Simulation summary

Compound, Space group, experimental value, Functional, Volume [Å³ per atom]
Li2HgAlF8, Cmmm, -, r2SCAN, 11.1
Ca2Sb2O7, Fd-3m, volume = 12.27 Å³/atom (diffraction), HSEsol, 12.3